DFT (r2SCAN) gives SrHg2F8 in I422 a highest phonon frequency of 509 cm-1, a highest longitudinal phonon frequency at gamma of 508 cm-1, a mean phonon frequency of 217 cm-1, a Debye temperature of the mean phonon frequency of 416 K, a widest phonon gap of 93 cm-1 and a zero point energy of 40.3 meV/atom.
DFT (r2SCAN) predicts that moëloite (Pb6Sb6S17) has a mean Bader basin volume (Pb) of 23.9 Å³, a mean Bader basin volume (Sb) of 23.3 Å³ and a mean Bader basin volume (S) of 26.6 Å³.
DFT (r2SCAN) gives K2NiF4-type Rb2MgF4 in I4/mmm an isochoric specific heat at 298 K of 0.575 J/(g K).
r²SCAN+rVV10 with HSE06 band edges predicts that a tetragonal CdZnTe2(100) [zincblende (110)]/orthorhombic Bi2S3(100) stack has a valence offset (film less substrate) of 0.912 eV.
HSE06 + spin-orbit coupling predicts that hole-type charge carriers in Na4TeO5 in P-1 (remark: The holes are so heavy that they may hop rather than move in bands, which the calculation assumes) has a highest power factor over relaxation time (300 K) of 6.2 ×10¹⁰ W/(m K² s), a highest power factor over relaxation time (600 K) of 6.5 ×10¹⁰ W/(m K² s) and a highest power factor over relaxation time (900 K) of 5.9 ×10¹⁰ W/(m K² s).
DFT (r2SCAN) predicts that Sc2InN in P63/mmc has a mean interband ε2 from 800 to 2500 nm of 18.
DFT (r2SCAN) gives Ni5Ga2Al in I4/mmm a resistivity times mean free path along worst axis of 12.6 ×10⁻¹⁶ Ω m².
r²SCAN+rVV10 gives a tetragonal Ba4Sb2O(001)/orthorhombic Bi2GeO5(100) stack a work of separation of 1.29 J/m², a shortest distance across of 2.51 Å and an interface dipole of -2.28 eV.
DFT (r2SCAN) gives Zr6Rh7Al16 in Fm-3m a plasma frequency of 1.67 eV, a rms Fermi velocity of 1.88 ×10⁵ m/s, a resistivity times mean free path of 37.7 ×10⁻¹⁶ Ω m² and a spin polarisation of current of -38 %.
DFT (r2SCAN) predicts that Pd3Pt2Zn2 in C2/m has a mean interband ε2 from 800 to 2500 nm of 50.
r²SCAN+rVV10 gives a (2-21)-oriented surface of In2TeS5 in P1 a surface energy of 0.4 J/m².
DFT (r2SCAN) gives Co75Mo8Ga5B12 amorphous alloy (remark: a learned potential made the glass; some cells are partly ordered; this method failed its lab check) a vibrational thermal conductivity at 300 K of 0.93 W/(m K).
DFT (r2SCAN) predicts that Y5AuSe4 in I4/m has a permittivity at 633 nm (ε1) of -1.5 and a permittivity at 633 nm (ε2) of 8.8.
r²SCAN+D3(BJ) gives In4Al2P3Sb3 in P3m1 (+1.6% axial strain along [11-20] at fixed cross-section) an energy relative to the unstrained cell of 2.121 meV/atom and a uniaxial stress, positive in tension of 1.576 GPa.
r²SCAN+rVV10 gives a rhombohedral AgScO2(01-12)/cubic BeSe(100) stack a work of separation of 1.07 J/m², a shortest distance across of 1.54 Å and an interface dipole of -1.14 eV.
DFT (LDA) predicts that a (010) surface slab of Mn5Fe (~11 Å thick, outermost Mn replaced by V) has a density of states within about 0.2 eV of the Fermi level of 1.433 states/eV per atom and a largest spin moment on one atom of 0.000 μB.
r²SCAN+rVV10 gives a cubic CuAu3(100)/orthorhombic BaZnF4(010) stack a shortest distance across of 2.26 Å and an interface dipole of 0.92 eV.
r²SCAN+rVV10 predicts that GdSI in Pmmn (at 300 kelvin) has a median speed (heat carriers along the worst direction) of 0.84 km/s and a median lifetime (heat carriers along the worst direction) of 14 ps.
TASK predicts that CuMnS2 in P63/mmc (on the lattice of CuCoS2) has a density of states within about 0.2 eV of the Fermi level of 0.343 states/eV per atom, a spin polarisation near the Fermi level of 85.10 % and a largest spin moment on one atom of 3.761 μB.
DFT (r2SCAN) gives zinc oxysulphate (Zn3O(SO4)2) in P21/m a volume of 12 Å³ per atom. Measurements on it find a volume of 12.29 Å³/atom (diffraction).
DFT (r2SCAN) predicts that Li3(NH2)2I in Cmc21 has a mean Bader charge (Li) of 0.89 e, a mean Bader charge (N) of -1.55 e, a mean Bader charge (H) of 0.33 e and a mean Bader charge (I) of -0.86 e.
DFT (r2SCAN) predicts that MgCd2O3 in Cc has a highest mode slope of 9.6 cm-1/GPa, a highest mode Gruneisen parameter of 2.03, a least Gruneisen parameter of modes from 50 cm-1 of -2.8 and a bulk modulus of 112 GPa.
MACE-MPA-0 (machine-learned potential) predicts that a neutral Ba vacancy (9-fold site) in Ba3Ti4O9 in R-3m (32-atom cell, from the pure elements) has a formation energy of 1.2 eV.
DFT (r2SCAN) predicts that Ni5SnS in P4/mmm has a reflectance (450 nm) of 48 %, a reflectance (550 nm) of 57 %, a reflectance (633 nm) of 59 % and a reflectance (650 nm) of 59 %.
r²SCAN+rVV10 predicts that a (001)-oriented surface of BiScSe3 in P21/m (top layer Se, then Bi, from the bulk band edges) has a surface ionization energy of 5.7 eV.
SevenNet-0 (machine-learned potential) gives cobalt monosilicide (CoSi) in Pnma (-0.5% uniaxial deformation along [010]) a volume of 12 Å³ per atom.
DFT (r2SCAN) predicts that YCu3Te3 in Pnnm has a mean Bader charge (Y) of 1.79 e, a mean Bader charge (Cu) of 0.15 e and a mean Bader charge (Te) of -0.75 e.
r²SCAN+rVV10 gives U2SbTe in R-3m a net magnetic moment of 1.5 μB per atom.
r²SCAN+U gives CsCrF3 in I4/mcm a Neel temperature of 71 K, a mean field temperature of 100 K, a Curie Weiss temperature of 45 K, a magnon bandwidth of 22 meV, a fastest magnon speed of 2.9 km/s and a slowest magnon speed of 2.0 km/s.
DFT (r2SCAN) gives CoB4O7 in Cmcm (spins alternating (001) planes) (remark: doubtful) an energy relative to the ferromagnetic start of -3.19 meV per Co atom.
DFT (r2SCAN) gives Zr2RuPt5 in Pbam an interband ε2 (3 eV) of 32 and an interband ε2 (5 eV) of 11.
r²SCAN+D4 gives Sb2AsSe2 in C2/m a shear modulus of 18 GPa and a Young's modulus of 46 GPa.